First-principles data

Task: estimate the HSE result for BiCdO2I (Cmcm).
Answer: energy of formation -0.98 eV/atom

Q: What does r²SCAN give for K₃Ba₅Cu₁₀Te₁₆ (P4mm) (wavelength: 555, thickness: 200)?
A: The contrast of the reflectance between polarisations at 555 nm is 14 points.

Task: estimate the r²SCAN result for Mg₂TiPt₃ (P4/mmm).
Answer: largest atomic moment 0.56 μB, magnetisation 0.00 T, size of the spin polarisation at Fermi level 0.0 % and lead of parallel spins over the best other order -1 meV per magnetic atom

Q: What does GGA-PBE give for SrIr₄B₄ (P4₂/n)?
A: The net moment is 0.00 μB/atom.

Q: What does r²SCAN+rVV10 give for CrTeI (I4₁md)?
A: The volume is 29.4 Å³/atom.

Task: estimate the GGA-PBEsol result for GaAl₄P₅ (I-4).
Answer: hole mass (harmonic mean over directions) 0.319 m_e

Q: What does r²SCAN give for BaBe₂As₂ (I4/mmm)?
A: The density is 5.12 g/cm³ and the cohesive energy is 3.85 eV/atom.

Q: What does r²SCAN+rVV10 give for Tl2Cu2HfTe4 (C222)?
A: The volume is 29.0 Å³/atom.

Q: What does r²SCAN+D4 give for Si2Br5 (P-1)?
A: The density is 3.13 g/cm³.

Q: What does r²SCAN+U give for KNaV2Cl6 (P312)?
A: The volume is 24.8 Å³/atom.

Q: What does r²SCAN give for CsCoFeO₄ (I-4)?
A: The largest atomic moment is 3.23 μB and the lead of parallel spins over the best other order is -684 meV per magnetic atom.

Task: estimate the HSE result for a freestanding sheet of CrBr₃ (both in-plane lattice constants changed by +1.5%).
Answer: electron affinity 4.76 eV

Task: estimate the G0W0 from r²SCAN, before the exciton result for Cd₂ZnTeO₆ (P2₁/c).
Answer: calculated band gap by G0W0, before the exciton 3.19 eV

Q: What does r²SCAN+U give for MnAlO₃(OH) (Pmn2₁)?
A: The net moment is 0.00 μB/atom.

Task: estimate the r²SCAN+rVV10 result for Na₂Sn₃Br₈ (C2/m).
Answer: density 4.19 g/cm³, energy above competing phases 73 meV/atom and cohesive energy 2.94 eV/atom

Q: What does DD-r²SCANH give for K₂S₃ (Cmc2₁)?
A: The calculated band gap is 3.42 eV.

Task: estimate the r²SCAN result for the (10-10) surface of Pd9P (P-62m).
Answer: surface energy 1.50 J/m2

Task: estimate the r²SCAN+rVV10 result for Cs₆Tl₄Ca₅Cl₂₀ (P1).
Answer: calculated least direct gap 4.94 eV

Task: estimate the r²SCAN+D4 result for ZrTeSe (P3m1).
Answer: density 5.70 g/cm³ and energy above competing phases 2 meV/atom

Q: What does LDA give for a freestanding sheet of Ge₂SSe (P2₁/m) (3-layer)?
A: The cleavage energy is 0.51 J/m2.

Task: estimate the optB88-vdW result for B2 YZn (Pm-3m).
Answer: density of states within about 0.2 eV of the Fermi level 1.165 states/eV per atom and mean Fermi velocity 2.903 10⁵ m/s

Task: estimate the GGA-PBE result for Mg₃ZnO₄ (Pm-3m) (+1.6% biaxial (001) strain at constant perpendicular cell length).
Answer: static permittivity 16.1

Task: estimate the r²SCAN result for Sr5Au2O8 (I4/mmm).
Answer: density 6.60 g/cm³, energy above competing phases 127 meV/atom and cohesive energy 4.64 eV/atom

Task: estimate the GGA-PBEsol result for YAlO₃ (R3) (remark: doubtful).
Answer: hole mass (harmonic mean over directions) 1.211 m_e

Task: estimate the PET-MAD-S 1.6 (machine-learned potential) result for GaAl₂AsN₄ (I-42m).
Answer: volume 11.6 Å³/atom

Q: What does an independent-particle absorption spectrum (r²SCAN, shifted to HSE06's gap) give for K3ICl4 (P-3m1)?
A: The photon energy at which absorption reaches 1 per μm is 4.78 eV, the electronic permittivity by independent particles is 2.70, the Abbe number is 24.2, the spread of the onset of absorption between polarisations is 0.09 eV and the calculated height of the onset of absorption above the band gap is 1.67 eV.

Task: estimate the r²SCAN result for SnGeO4 (P321) (at 0.5 GPa) (remark: doubtful: two programs disagree under PBEsol).
Answer: hole mass (harmonic mean over directions) 1.440 m_e

Experiment gives Cu2ZnGeSe4 (I-42m) a density of 5.54 g/cm³ (tetragonal stannite, calculated from X-ray cell).
Task: estimate the r²SCAN result for stannite Cu₂ZnGeSe₄.
Answer: density 5.54 g/cm³ and cohesive energy 3.34 eV/atom

Q: What does GGA-PBE give for Ti₄Ni₉Ga₃ (Pm-3m)?
A: The density is 7.65 g/cm³, the energy above competing phases is 51 meV/atom, the cohesive energy is 4.96 eV/atom and the states at Fermi level is 0.94 per eV per atom.

In experiments on unstrained SnS2 (2H (also labelled 1T), trigonal berndtite, P-3m1), the C33 is 39 GPa (single crystal, 295 K, rho*v_L^2 from time-domain Brillouin scattering velocity).
Q: What does PBE+D3(BJ) give for 2H-SnS₂ (P-3m1) (-0.8% (0001) biaxial strain)?
A: The elastic constant C33 is 31.82 GPa, the elastic constant C44 is 10.87 GPa, the energy relative to the unstrained cell is 1.524 meV/atom, the mean in-plane stress, positive in tension is -1.191 GPa and the Poisson's ratio (Hill average) is 0.241.

Q: What does phonons alone in PBEsol, at 300 K give for MgPt2Al2 (P-3m1)?
A: The mean free path of electrons at 300 K is 14.1 nm.

Q: What does GGA-PBE give for Na₂NiMnF₆ (P2₁/c)?
A: The net moment is 0.30 μB/atom.